Mg3SiO (Imma) / DFT (r2SCAN) / electronic density of states near the Fermi level (within about 0.2 eV): 0.027 states/eV per atom
Hf2AlN (P63/mmc), on the lattice of Ti2AlN / DFT (PBEsol) / electronic density of states near the Fermi level (within about 0.2 eV): 0.322 states/eV per atom
LaCd2 (Fd-3m) / DFT (PBEsol) / electronic density of states near the Fermi level (within about 0.2 eV): 0.644 states/eV per atom / polycrystalline shear modulus in the Voigt-Reuss-Hill approximation: 26.63 GPa / Young's modulus (Voigt–Reuss–Hill average): 69.50 GPa / C11: 99.78 GPa / C12: 39.26 GPa / C44: 24.45 GPa
Mn2Fe3Al4 (P-3m1), at 12 GPa / hybrid DFT (HSE06) (remark: doubtful) / electronic density of states near the Fermi level (within about 0.2 eV): 0.202 states/eV per atom / electron spin polarization in an energy window around EF: 15.95 % / maximum local spin moment: 3.358 Bohr magnetons
Ir2B (P63/mmc) / hybrid DFT (HSE06) / electronic density of states near the Fermi level (within about 0.2 eV): 0.489 states/eV per atom
cubic Pt3Al, +1.6% biaxial strain in the (110) plane / hybrid DFT (HSE06) / electronic density of states near the Fermi level (within about 0.2 eV): 0.555 states/eV per atom / mean magnitude of the group velocity on the Fermi surface: 4.589 10⁵ m/s / strain energy: 8.973 meV atom⁻¹ / avg. in-plane stress (+ = tension): 6.394 GPa
CaAuInGa (C2/m), at 1.5 GPa / DFT (r2SCAN) / electronic density of states near the Fermi level (within about 0.2 eV): 0.289 states/eV per atom
Hf4CN (Cmmm) / LDA (VWN) / electronic density of states near the Fermi level (within about 0.2 eV): 0.513 states/eV per atom
Co2PtNiSi4 (Amm2) / r2SCAN+rVV10 / electronic density of states near the Fermi level (within about 0.2 eV): 0.241 states/eV per atom / electron spin polarization in an energy window around EF: -32.51 % / maximum local spin moment: 0.551 Bohr magnetons
RhNi7 (Fm-3m) / v2-sregTM / electronic density of states near the Fermi level (within about 0.2 eV): 1.327 states/eV per atom / electron spin polarization in an energy window around EF: -68.48 % / maximum local spin moment: 0.819 Bohr magnetons
ZrIr2Pt (P4/mmm) / DFT (PBEsol) / electronic density of states near the Fermi level (within about 0.2 eV): 0.458 states/eV per atom / mean magnitude of the group velocity on the Fermi surface: 6.042 10⁵ m/s / polycrystalline shear modulus in the Voigt-Reuss-Hill approximation: 168.1 GPa / Young's modulus (Voigt–Reuss–Hill average): 421.1 GPa / C11: 462.0 GPa / C12: 184.3 GPa
Nb5Mo3 (P4/mmm) / DFT (PBEsol) / electronic density of states near the Fermi level (within about 0.2 eV): 0.776 states/eV per atom
NbW2Au3 (P4/mmm), on the lattice of NbW2Ir3 / DFT (PBEsol) / electronic density of states near the Fermi level (within about 0.2 eV): 0.925 states/eV per atom / isotropically averaged Drude plasma energy: 6.717 eV / basal-plane Drude plasma energy ħω_p: 7.366 eV / product of resistivity and electron mean free path, averaged over directions: 6.417 10⁻¹⁶ Ω m² / ρ0λ within the basal plane: 5.105 10⁻¹⁶ Ω m²
MnNi6Zn (P-6m2), -2.4% uniaxial strain along [1-100] / DFT (PBEsol) / electronic density of states near the Fermi level (within about 0.2 eV): 1.066 states/eV per atom / electron spin polarization in an energy window around EF: -28.86 % / maximum local spin moment: 3.001 Bohr magnetons / uniaxial normal stress (compression negative): -5.805 GPa
ordered CdSe0.5Te0.5 (Pmmn) / DFT (PBEsol) / electronic density of states near the Fermi level (within about 0.2 eV): 0.100 states/eV per atom
TaNb2Cr2N5 (Imm2) / DFT (r2SCAN) / electronic density of states near the Fermi level (within about 0.2 eV): 0.397 states/eV per atom / electron spin polarization in an energy window around EF: 3.33 % / maximum local spin moment: 2.759 Bohr magnetons
alpha-titanium (P63/mmc), -1.6% uniaxial strain along [1-100] / DFT (r2SCAN) / electronic density of states near the Fermi level (within about 0.2 eV): 0.947 states/eV per atom / mean magnitude of the group velocity on the Fermi surface: 3.063 10⁵ m/s / isotropically averaged Drude plasma energy: 3.901 eV / product of resistivity and electron mean free path, averaged over directions: 11.99 10⁻¹⁶ Ω m² / strain energy: 2.198 meV atom⁻¹ / uniaxial normal stress (compression negative): -2.387 GPa [experimental value: unstrained Ti (P63/mmc): plasma energy = 2.52 eV (Drude fit by eye to infrared optical constants)]
Mg2Ni (I4/mcm) / DFT (LDA) (remark: doubtful) / electronic density of states near the Fermi level (within about 0.2 eV): 0.332 states/eV per atom
BaAuAgGe2(100) surface (I-4m2), 4.6 Å film / TASK / electronic density of states near the Fermi level (within about 0.2 eV): 0.544 states/eV per atom
GeSiC (I-4m2) / DFT (PBEsol) / electronic density of states near the Fermi level (within about 0.2 eV): 0.220 states/eV per atom
Pt4Pd3In (I4/mmm), on the lattice of Pt4Pd3Al / DFT (PBEsol) / electronic density of states near the Fermi level (within about 0.2 eV): 1.188 states/eV per atom
Nb3Mn2Pd (P4/mmm) / DFT (PBEsol) (remark: doubtful: the average over energy may be far from the value at the Fermi level itself, and can even change the other way) / electronic density of states near the Fermi level (within about 0.2 eV): 0.536 states/eV per atom
ordered HfCuGe0.5Si0.5Sb (P-4m2) / hybrid DFT (HSE06) / electronic density of states near the Fermi level (within about 0.2 eV): 0.121 states/eV per atom / polycrystalline shear modulus in the Voigt-Reuss-Hill approximation: 59.27 GPa / Young's modulus (Voigt–Reuss–Hill average): 150.3 GPa / C11: 197.9 GPa / C12: 78.98 GPa / C13: 78.27 GPa
TaMo3 (Immm), +3% shear strain between [010] and [001] / DFT (r2SCAN) / electronic density of states near the Fermi level (within about 0.2 eV): 0.443 states/eV per atom / mean magnitude of the group velocity on the Fermi surface: 7.537 10⁵ m/s / strain energy: 6.857 meV atom⁻¹ / stress in shear: 4.575 GPa